First-principles data

Fe3Ir4Ga in P4/mmm / r²SCAN / maximum local moment m_max 3.43 Bohr magnetons / μ_0M_s 0.52 T / absolute DOS spin polarization at E_F 2 % / ferromagnetic stabilization energy relative to the lowest competing magnetic order -80 meV per magnetic atom
LiBaV2Si4O12 in C2/m / r²SCAN+U / maximum local moment m_max 1.84 Bohr magnetons / μ_0M_s 0.00 T / ferromagnetic stabilization energy relative to the lowest competing magnetic order -15 meV per magnetic atom
LiRuF6 in R-3 / r²SCAN / maximum local moment m_max 1.62 Bohr magnetons / μ_0M_s 0.00 T / ferromagnetic stabilization energy relative to the lowest competing magnetic order -3 meV per magnetic atom
As1 Mn1 Ni1 in P4/nmm, #129 / r²SCAN / maximum local moment m_max 3.79 Bohr magnetons / μ_0M_s 0.00 T / absolute DOS spin polarization at E_F 0.00 % / ferromagnetic stabilization energy relative to the lowest competing magnetic order -51 meV per magnetic atom
Gd2 In1 Ni2 in Cmmm, #65 / r²SCAN / maximum local moment m_max 7.09 Bohr magnetons / μ_0M_s 0.00 T / absolute DOS spin polarization at E_F 0.00 % / ferromagnetic stabilization energy relative to the lowest competing magnetic order -6 meV per magnetic atom
O6 Ti2 W1 in Cmmm, #65 / r²SCAN+U / maximum local moment m_max 0.86 Bohr magnetons / μ_0M_s 0.00 T / ferromagnetic stabilization energy relative to the lowest competing magnetic order -127 meV per magnetic atom
Li6 N3 Na1 Ni2 in P-3m1, #164 / r²SCAN / maximum local moment m_max 0.68 Bohr magnetons / μ_0M_s 0.00 T / ferromagnetic stabilization energy relative to the lowest competing magnetic order -29.7 meV per magnetic atom
Sb1 Sc2 Y1 in P42/n, #86 / r²SCAN+rVV10 / maximum local moment m_max 0.28 Bohr magnetons / μ_0M_s 0.10 T / absolute DOS spin polarization at E_F 18 % / ferromagnetic stabilization energy relative to the lowest competing magnetic order 5 meV per magnetic atom
GdTe3 in Cmcm / r²SCAN+rVV10 / maximum local moment m_max 7.07 Bohr magnetons / μ_0M_s 0.00 T / absolute DOS spin polarization at E_F 0.00 % / ferromagnetic stabilization energy relative to the lowest competing magnetic order -4 meV per magnetic atom
Cd2 Fe1 Mg1 O8 Sn2 in C2, #5 / r²SCAN+U / maximum local moment m_max 3.47 Bohr magnetons / μ_0M_s 0.00 T / ferromagnetic stabilization energy relative to the lowest competing magnetic order -2 meV per magnetic atom
Ge1 Y7 in C2/m, #12 / r²SCAN (remark: the magnetic order is undecided) / maximum local moment m_max 0.31 Bohr magnetons / μ_0M_s 0.00 T / absolute DOS spin polarization at E_F 0.00 %
O1 Sn1 Ti8 in C2221, #20 / r²SCAN / maximum local moment m_max 0.99 Bohr magnetons / μ_0M_s 0.00 T / absolute DOS spin polarization at E_F 0.00 % / ferromagnetic stabilization energy relative to the lowest competing magnetic order -51 meV per magnetic atom
L12 FePd3 / r²SCAN / maximum local moment m_max 3.57 Bohr magnetons / μ_0M_s 0.90 T / absolute DOS spin polarization at E_F 48 % / ferromagnetic stabilization energy relative to the lowest competing magnetic order 87 meV per magnetic atom [expt.: ordered moment = 2.73 μB (AuCu3 type, for Fe, literature value, atomic order possibly incomplete), saturation moment per atom = 1.147 μB (experimental moment per unit cell)]
Ag3 O12 V4 in P2/c, #13 / r²SCAN (remark: the magnetic order is undecided) / maximum local moment m_max 0.45 Bohr magnetons / μ_0M_s 0.04 T / ferromagnetic stabilization energy relative to the lowest competing magnetic order -1 meV per magnetic atom
Cu1 F2 Li1 Na1 O1 in P1, #1 / r²SCAN / maximum local moment m_max 0.65 Bohr magnetons / μ_0M_s 0.00 T / ferromagnetic stabilization energy relative to the lowest competing magnetic order -36 meV per magnetic atom
Fe3 Y1 in R-3m, #166 / r²SCAN / maximum local moment m_max 2.69 Bohr magnetons / μ_0M_s 1.20 T / absolute DOS spin polarization at E_F 47 % / ferromagnetic stabilization energy relative to the lowest competing magnetic order 95 meV per magnetic atom [expt.: ordered moment = 1.77 μB (polycrystal, for Fe, 2 K, mean over Fe sites), saturation moment per atom = 1.31 μB]
Mn2Co3Sb4 in P42/m / r²SCAN / maximum local moment m_max 3.68 Bohr magnetons / μ_0M_s 0.75 T / absolute DOS spin polarization at E_F 25 % / ferromagnetic stabilization energy relative to the lowest competing magnetic order 38 meV per magnetic atom
Fe3 Mn1 O10 P2 in P-1, #2 / r²SCAN+U / maximum local moment m_max 4.14 Bohr magnetons / μ_0M_s 0.00 T / ferromagnetic stabilization energy relative to the lowest competing magnetic order -68 meV per magnetic atom
Ho4 Mn3 Ru1 Si4 in Pm, #6 / r²SCAN (remark: 4f moments left out) / maximum local moment m_max 3.77 Bohr magnetons / μ_0M_s 0.00 T / absolute DOS spin polarization at E_F 0.00 % / ferromagnetic stabilization energy relative to the lowest competing magnetic order -85 meV per magnetic atom
Cu2 Fe1 I4 in I-42m, #121 / r²SCAN+rVV10 / maximum local moment m_max 3.39 Bohr magnetons / μ_0M_s 0.00 T / ferromagnetic stabilization energy relative to the lowest competing magnetic order -8 meV per magnetic atom
Ba1 Co1 N2 Sr1 in C2/m, #12 / r²SCAN / maximum local moment m_max 1.62 Bohr magnetons / μ_0M_s 0.00 T / ferromagnetic stabilization energy relative to the lowest competing magnetic order -143 meV per magnetic atom
Ag5H2F12 in P21/c / r²SCAN (remark: the magnetic order is undecided) / maximum local moment m_max 0.53 Bohr magnetons / μ_0M_s 0.05 T
Ag8 Hg16 In7 Mo1 Se32 in P1, #1 / r²SCAN+rVV10 / maximum local moment m_max 1.66 Bohr magnetons / μ_0M_s 0.00 T / absolute DOS spin polarization at E_F 0.00 % / ferromagnetic stabilization energy relative to the lowest competing magnetic order -4 meV per magnetic atom
Bi2 Nb4 V1 in I4/mmm, #139 / r²SCAN / maximum local moment m_max 1.28 Bohr magnetons / μ_0M_s 0.00 T / absolute DOS spin polarization at E_F 0.00 % / ferromagnetic stabilization energy relative to the lowest competing magnetic order -35 meV per magnetic atom
Ni2O(PO4) in Pnma / r²SCAN (remark: the magnetic order is undecided) / maximum local moment m_max 1.70 Bohr magnetons / μ_0M_s 0.14 T / absolute DOS spin polarization at E_F 94 % / ferromagnetic stabilization energy relative to the lowest competing magnetic order -2 meV per magnetic atom
Cu3Te4Cl4 in Cmce / r²SCAN+rVV10 / maximum local moment m_max 0.48 Bohr magnetons / μ_0M_s 0.00 T / ferromagnetic stabilization energy relative to the lowest competing magnetic order -7 meV per magnetic atom
orthorhombic CoSe2 / r²SCAN / maximum local moment m_max 1.12 Bohr magnetons / μ_0M_s 0.22 T / absolute DOS spin polarization at E_F 100 % / ferromagnetic stabilization energy relative to the lowest competing magnetic order 68 meV per magnetic atom
Cu6 I1 Lu1 O8 in Fm-3m, #225 / r²SCAN+U / maximum local moment m_max 0.52 Bohr magnetons / μ_0M_s 0.24 T / absolute DOS spin polarization at E_F 100 % / ferromagnetic stabilization energy relative to the lowest competing magnetic order 10 meV per magnetic atom
Ag3 K4 Ni1 Te4 in P-42m, #111 / r²SCAN (remark: the magnetic order is undecided) / maximum local moment m_max 0.90 Bohr magnetons / μ_0M_s 0.00 T / ferromagnetic stabilization energy relative to the lowest competing magnetic order -1 meV per magnetic atom
Lu1 Mn4 Sc3 Si4 in Pm, #6 / r²SCAN / maximum local moment m_max 3.44 Bohr magnetons / μ_0M_s 0.00 T / absolute DOS spin polarization at E_F 0.00 % / ferromagnetic stabilization energy relative to the lowest competing magnetic order -126 meV per magnetic atom
Co1 O1 Re3 in P-3m1, #164 / r²SCAN / maximum local moment m_max 1.71 Bohr magnetons / μ_0M_s 0.00 T / absolute DOS spin polarization at E_F 0.00 % / ferromagnetic stabilization energy relative to the lowest competing magnetic order -21 meV per magnetic atom
Cs12 F28 Fe1 Ir3 in Immm, #71 / r²SCAN (remark: the magnetic order is undecided) / maximum local moment m_max 3.99 Bohr magnetons / μ_0M_s 0.01 T / absolute DOS spin polarization at E_F 100 % / ferromagnetic stabilization energy relative to the lowest competing magnetic order -3 meV per magnetic atom